First-principles data

formula  symmetry  system  functional  volume [Å³ per atom]  experimental value
Bi1 Cr1 F1 O4  C2/m  -  DFT-r2SCAN  16  -
Na8Mn4O11  P1  -  r2SCAN+U  11  -
Ag3 Pd1 Sr4  Pmm2  -  DFT-r2SCAN  30  -
Br5 Cs1 Hg2  P21/m  -  r2SCAN+rVV10  34  volume = 35.19 Å³/atom (diffraction)
phosphorus pentaselenide (P2Se5)  P21/c  -  r2SCAN+D4  27  volume = 26.97 Å³/atom (295 K, diffraction)
Ge1 Ir3 La2 Si4  P-4m2  under an applied pressure of 1.5 GPa  BEEF-vdW  18  -
Mo4 Pt4 Ru4 Ta1 W3  Immm  -  DFT-PBEsol  15  -
Ge5C  I-4m2  -  DFT-PBEsol  19  -
Cu3Se2S  Cmcm  -  DFT-r2SCAN  19  -
NaCl-type chromium monotelluride  -  -  DFT-r2SCAN  24  CrTe (P63/mmc): volume = 21.31 Å³/atom (diffraction)
Co1 Ni1 Si4  R-3m  -  DFT-PBEsol  13  -
In1 La1 S2  R3m  -  DFT-PBEsol  28  -
SrSbF5  P21/c  -  DFT-r2SCAN  16  SrSbF5 (Pbcm): volume = 15.55 Å³/atom (diffraction)
ordered Cs1.5Na0.5ZnSn  Pm  -  DFT-r2SCAN  40  -
antimony telluride (Sb2Te3)  I41md  -  DFT-PBEsol  34  Sb2Te3 (R-3m): volume = 31.24 Å³/atom (diffraction)
HgCdTe2  F-43m  -  r2SCAN+rVV10  35  -
Hf2ZrNiIr2Al3  Amm2  -  DFT-r2SCAN  17  -
Cs2 S6 Sc2 Ti1  C2/m  -  r2SCAN+rVV10  26  -
In2 Se5 Si1  P21/c  -  r2SCAN+rVV10  28  -
Cd1 Cl1 Mn1 O2  P21/m  -  r2SCAN+U  18  -
Ag1 Cs2 F6 Rh1  Fm-3m  -  LAK  18  -
B7 N1 P6  I-4m2  -  DFT-r2SCAN  11  -
fluorite-type PtSn2  -  -  DFT-r2SCAN  23  volume = 22.25 Å³/atom (diffraction)
Ag4 Sb1 Sn1  P4mm  -  DFT-HSE06  21  -
NaSbI4  C2/m  -  r2SCAN+rVV10  39  -
titanium phosphide (TiP)  P-6m2  -  DFT-PBEsol  15  -
ScNb2Al  P4/mmm  -  DFT-r2SCAN  18  -
Cd2 Hg1 S3  Cmc21  -  DFT-r2SCAN  26  -
Rb2BaPuO5  Immm  -  DFT-r2SCAN  19  -
Cs1 Hf16 Sb9 Si16 Te7  Cm  -  r2SCAN+rVV10  24  -
Sb1 Sc5 Sn2  I4/mcm  -  DFT-r2SCAN  23  -
Nb1 Si1  Pm-3m  -  DFT-r2SCAN  16  -